r2SCAN meta-GGA run on intermetallic ScTi2Al5 in I4/mmm finished: computed band gap = 0.00 eV
mBEEF run on Sc4La3BiO12 (scandium lanthanum bismuth oxide) in P1 finished: computed band gap = 3.82 eV
HSE06 hybrid DFT run on Ta5NbS6 (tantalum niobium sulfide) in P-31m finished: computed band gap = 0.00 eV
HISS+SOC run on MoO3-II in P21/m, -0.75% uniaxial strain along [001] finished: computed band gap = 3.94 eV; vs observed: unstrained MoO3 (orthorhombic alpha-MoO3, Pnma): band gap 3.2 eV
HSE06 hybrid DFT run on KDy(C2O4)(SO4)·H2O in P21/c (remark: 4f levels left out) finished: computed band gap = 5.06 eV
HSE06 hybrid DFT run on CsK3Ag2As2 in Pm finished: computed band gap = 1.65 eV
DD-r2SCANH with spin-orbit coupling run on Ba2HfS4 (barium hafnium sulfide) in I4/mmm finished: computed band gap = 2.10 eV
r2SCAN meta-GGA run on intermetallic LaMgAl in P-62m finished: computed band gap = 0.00 eV